First-principles data

crystal	symmetry	method	frequency of the strongest Raman-active phonon [cm⁻¹]	area percentage of the strongest Raman peak	scattering efficiency of the strongest Raman line [×10⁻⁹ per cm per sr]	Raman scattering efficiency integrated over the whole spectrum [×10⁻⁹ per cm per sr]	average electronic permittivity εel	expt.
dilithium peroxide	C2/m, #12	r²SCAN	879	77	540	690	2.68	-
lead zirconate titanate 50/50	P4mm, #99	r²SCAN	52	28	880	3200	5.77	PbZr0.5Ti0.5O3 (perovskite, P4mm): electronic permittivity = 5.64 (film, spectroscopic ellipsometry)
ZnBeTe2	P-4m2, #115	r2SCAN+rVV10 and r2SCAN	76	54	820	1500	7.36	-
cubic scandium sesquioxide	Ia-3, #206	r²SCAN	415	68	320	470	4.26	electronic permittivity = 4 (from n squared)
Cd3BeTe4	I-42m, #121	r2SCAN+rVV10 and r2SCAN	63	29	1200	4200	7.44	-
formicaite (calcium methanoate)	-	r2SCAN+rVV10 and r2SCAN	108	23	89	380	2.43	-
Cu2CdSiTe2S2	C2, #5	r²SCAN	278	27	5300	19000	8.74	-
zincblende aluminum monophosphide	-	r²SCAN	439	100	210	210	7.33	electronic permittivity = 7.5 (sphalerite, derived from refractive index measurements)
beta-NaFeO2-type lithium gallium diselenide	-	r²SCAN	165	46	730	1600	5.28	-
trithallium phosphate	P6_3, #173	r²SCAN	86	49	450	910	4.26	-
HgZnO2	R-3m	r²SCAN	658	86	7400	8500	6.13	-
YBO2Te	Cmc21	r²SCAN	184	50	240	470	4.62	-
Rb2Al2Si3O10	Fdd2	r²SCAN	532	17	12	70	2.31	-
Li2CdSiO4	Pmn2_1, #31	r²SCAN	323	27	45	170	3.05	-
La3Si2O7Cl3	P2_1, #4	r²SCAN	360	8	18	240	3.59	-
Ba5(BO3)3Cl	C2221	r²SCAN	245	13	17	140	3.09	-